r²SCAN gives Rh(Si) in SiN1.333 glass (mean across sites) (remark: the same calculation in HSE06 failed its lab check in oxides; a learned potential made the glass) a (+1/0) defect level above the top of the valence band of 0.21 eV, a (0/-1) defect level above the top of the valence band of 0.97 eV, a (-1/-2) defect level above the top of the valence band of 1.68 eV, a (-2/-3) defect level above the top of the valence band of 2.35 eV and a (0/-2) defect level above the top of the valence band of 1.33 eV.
r2SCAN+rVV10 predicts that monoclinic KTl2NpCl8 in P2/m has a ħω_p of 0.17 eV, an rms electron group velocity at EF of 0.98 ×10⁵ m/s, a lowest free-carrier plasma energy of 0.11 eV, a largest principal plasma frequency of 0.25 eV and a current spin polarization of 57 %.
r²SCAN predicts that ScHfAg in Cmcm has a λ at the reflectance dip of 510 nm and a reflectance at the dip of 50 %.
r²SCAN gives tetragonal Pb4Ga4GeS12 in P-42_1c a per-atom electron population of the occupied Pb(6s) states of 1.9, a band center ε_6s − E_VBM of occupied Pb states of -6.45 eV, a per-atom electron population of the occupied Pb(6p) states of 1.4, a per-atom electron population of the occupied Ga(4s) states of 1.0, a band center ε_4s − E_VBM of occupied Ga states of -7.37 eV and a per-atom electron population of the occupied Ga(4p) states of 1.7.
r2SCAN+rVV10 gives cubic Ir(100) on cubic BaSnO3(100), fit 2 a shortest interfacial contact distance of 2.08 Å and an interface dipole Δ of 0.968 eV.
HSE06 gives Pb(Hf) in orthorhombic HfO2 (hafnium(IV) oxide) in Pca2_1 a (0/-2) defect level above the top of the valence band of 3.02 eV and a (0/-2) defect level below the bottom of the conduction band of 3.06 eV.
PBEsol predicts that tetragonal ZnSiAs2 (zinc silicon diarsenide) in I-42d (cell parameters taken from ZnSiP2) has a lowest optical-branch frequency at the BZ center (negative for an imaginary mode) of 38.87 1/cm.
r²SCAN predicts that beta-magnesium molybdate in C2/m has an optical permittivity ε_opt of 3.17, an ε_ion of 3.92, a refractive index (RI) of 1.78, a refractive index anisotropy (Δn) of 0.029, a below-gap reflectance of 0.079 and an optical polarizability of 8.04 Å³ per formula unit. Experiment gives it a refractive index of 1.82 (powder, at 589 nm, least principal value, grain immersion in white light).
HSE06+BSE gives hafnon (hafnium(IV) silicate) (-3% strain along the [110] axis, no transverse cell relaxation) a binding energy of the lowest zero-momentum exciton of 1.006 eV, a lowest dipole-allowed exciton energy of 6.843 eV and a refractive index at 589 nm including excitonic effects of 2.012.
r²SCAN gives La2Pd3Sn4Ge in P-4m2 a Vzz at the La nucleus of -4.44 ×10²¹ V/m², a ηQ(La) of 0.47, a La NQCC (absolute value) of 22.1 MHz, a highest nuclear quadrupole resonance frequency of lanthanum of 4.63 MHz, a Vzz at the Ge nucleus of -11.4 ×10²¹ V/m² and a ηQ(Ge) of 0.00.
r2SCAN + SOC predicts that electron carriers in tetragonal Ba2AuInO4 in P4/mmm has a maximum power factor divided by relaxation time at 300 K of 14 ×10¹⁰ W/(m K² s), a maximum power factor divided by relaxation time at 600 K of 35 ×10¹⁰ W/(m K² s) and a maximum power factor divided by relaxation time at 900 K of 55 ×10¹⁰ W/(m K² s).
HSE06 predicts that Pb3CdS4 in P4/mmm (P4mm order) (remark: doubtful: it includes the strain energy of another functional's geometry) has a ΔE relative to the P4/mmm configuration of 0.003 meV/atom.